Computed values

CuScCl4 [I-4, no. 82] by GW (G₀W₀@HSE06) => theoretical energy gap 5.2 eV
Hf15Re9Ir8 [F-43m, no. 216] by DFT (r2SCAN) => magnetization M 0.0 Bohr magnetons per atom
SrGeSeO6 [P-31c, no. 163] by DFT (r2SCAN) => modulus of the germanium nuclear quadrupole coupling e²Qq/h 8.41 MHz, frequency of the uppermost Ge NQR line 1.40 MHz, principal EFG component V_zz at the Se site 0.73 ×10²¹ V/m², electric field gradient asymmetry η at the selenium nucleus 0.00, principal EFG component V_zz at the O site 13.9 ×10²¹ V/m², electric field gradient asymmetry η at the oxygen nucleus 0.65
Ba3Pt2ZrO9 [P63/mmc], at 300 K by DFT (r2SCAN) => median heat-carrier MFP 20 nm, median group speed of heat-conducting phonon modes 2.6 km/s, κ-weighted median phonon relaxation time 6.8 ps
Ni6(P3O10)(P2O7)2 [P2_1/m, no. 11] by r2SCAN+U => electronic DOS at the Fermi energy 0.27 per eV per atom
V3(PO4)2 [C2/m, no. 12] by r2SCAN+U => crystal density 4.25 g/cm³, formation energy with respect to competing phases 21 meV atom⁻¹
LaB6 [Pm-3m, no. 221] by BLYP => enthalpy of formation -0.6 eV atom⁻¹ [experiment: formation enthalpy = -400.4 kJ/mol (298 K, solution calorimetry in Pt)]
I41/a CaMoO4(112) on Fm-3m PbSe(111) by r2SCAN+rVV10 => work of separation per unit area 0.24 J/m2, minimum interfacial distance 2.66 Å, interfacial dipole shift -0.20 eV
LaAlTeO6 [P-6c2] by DFT (r2SCAN) => theoretical energy gap 4.3 eV
CaCu2O4 [Pmna, no. 53] by DFT (r2SCAN) => hole–LO-phonon Fröhlich coupling α_h 1.78, E_bind of the hole polaron 92 meV, mean polar LO phonon energy 50 meV
SrV2O5 [Pmmn, no. 59] by r2SCAN+U => stiffness matrix element C44 42.2 GPa, stiffness matrix element C55 54.0 GPa, stiffness matrix element C66 89.3 GPa
Pd5PbAs [P4/mmm, no. 123], (001) plane strained biaxially by -0.8% by OFR2 (remark: doubtful) => density of electronic states g(E) within roughly 0.2 eV on either side of the Fermi level 0.414 states/eV per atom
Zr2AlN [R-3m], on the lattice of Zr2InN by hybrid DFT (HSE06) => lowest optical-branch frequency at the BZ center (negative for an imaginary mode) 129.6 cm^-1
wurtzite GaN [P6_3mc, no. 186], carbon-for-nitrogen substitution by r2SCAN with HSE06 band edges => (0/−) level relative to the valence band maximum 0.97 eV, (0/−) level's depth below the conduction band minimum 2.23 eV [experiment: GaN (P63mc): defect level below the conduction band = 3.28 eV (for C, acceptor, C on N site related, n-type GaN, DLOS); GaN (wurtzite, P63mc): defect level above the valence band = 860 meV (for C, acceptor, N site)]
rutile-type SiO2, neutral vacant oxygen site, 24-atom supercell by DFT (r2SCAN) => mean radial shift ⟨Δr⟩ of the defect's first neighbours (negative if inward) -0.046 Å, largest displacement magnitude among host-lattice atoms 0.080 Å
CaHfV2O8 [I-4m2] by r2SCAN+D3(BJ) => mean atomic volume 12 Å3/atom
CaBi2SnO6 [R3, no. 146], P = 6 GPa by AM05 => mean clamped-ion dielectric constant 5.647, direction-averaged n(0) 2.376, optical birefringence (extraordinary minus ordinary) -0.088
Pb2O(CO3) [P212121] by DFT (r2SCAN) => distance to the convex hull 0.0 meV atom⁻¹, cohesive energy 4.96 eV atom⁻¹, crystal density 7.23 g/cm³, DFT+SOC formation energy -1.361 eV atom⁻¹ [experiment: formation enthalpy = -920.5 kJ/mol (298 K)]
YSc2Pd9 [P4/mmm, no. 123] by DFT (r2SCAN) => CIE 1976 lightness 80, a* value -2, CIE 1976 b* coordinate -8, chroma in the CIE L*a*b* colour space 9
Zr3AlN (001) [Cmcm]/BaZrO3 (110) [Pm-3m] by r2SCAN+rVV10 => minimum interfacial distance 2.01 Å, interfacial dipole shift 1.01 eV
Rh3PtGa2 [Pmc21] by DFT (r2SCAN) => ρλ figure of merit along the worst transport axis 22.1 ×10⁻¹⁶ Ω m²
PdV2O6 [C2/c, no. 15] by DFT (r2SCAN) (remark: without LO-TO splitting) => ω_max(Γ) 964 cm^-1
SrHfF6 [P2_1/c, no. 14], electrons by r2SCAN with spin–orbit coupling => Seebeck coefficient at 600 K and a carrier concentration of 1e+18 cm⁻³ -751 uV/K, Seebeck coefficient at 600 K and a carrier concentration of 1e+19 cm⁻³ -553 uV/K, Seebeck coefficient at 600 K and a carrier concentration of 1e+20 cm⁻³ -359 uV/K, Seebeck coefficient at 600 K and a carrier concentration of 1e+21 cm⁻³ -190 uV/K
PdPtAuIn [Pmmm, no. 47] by DFT (r2SCAN) => stiffness matrix element C44 65.4 GPa, stiffness matrix element C55 80.0 GPa, stiffness matrix element C66 76.7 GPa
amorphous Sr-doped SiO2 (16 cation % Sr) by r2SCAN+rVV10 (remark: a learned potential made the glass) => volumetric mass density 2.68 g/cm³
CaYCuSTe2 [Cmcm, no. 63], bismuth-for-calcium substitution, sublattice concentration 1/6 by DFT (r2SCAN) => theoretical largest spacing between adjacent energy levels near the Fermi level 0.746 eV, theoretical energy separation between the highest filled and lowest empty states 0.000 eV
cubic perovskite CsSnCl3, r2SCAN+rVV10 optimized structure by hybrid DFT (HSE06) => theoretical smallest direct gap 1.14 eV [experiment: optical gap = 2.83 eV (at room temperature, by diffuse reflectance, on a powder)]
KNd2NbO6 [C2/m], at 300 K by DFT (r2SCAN) => a-axis lattice thermal conductivity 4.1 W/(m K), lattice thermal conductivity κ_l in the b direction 5.0 W/(m K), c-axis lattice thermal conductivity 3.5 W/(m K)
La6CSe3S2 [C2/m, no. 12] by r2SCAN+rVV10 (remark: metallic, and in good metals electrons carry most of the heat) => Pugh's ductility index (B/G) 1.83, P-wave velocity V_P 4.79 km/s, transverse acoustic velocity 2.70 km/s, average sound speed v_avg 3.00 km/s, Debye temp. 301 K, amorphous limit of the lattice thermal conductivity 0.65 W/(m K)
BaPdF6 [Fm-3m] by DFT (LDA) (remark: doubtful) => CBM effective mass 1.19 m₀
Ba2Pt4CuGa3 [P-4m2, no. 115] by DFT (r2SCAN) => Ba-5d N(E_F) per eV per Ba atom 0.38, Pt-5d N(E_F) per eV per Pt atom 0.29, Cu-3d N(E_F) per eV per Cu atom 0.11, Ga-4s N(E_F) per eV per Ga atom 0.085, Ga-4p N(E_F) per eV per Ga atom 0.48
Ta3CoGa2C [Fd-3m, no. 227] by DFT (r2SCAN) => electronic DOS at the Fermi energy 0.37 per eV per atom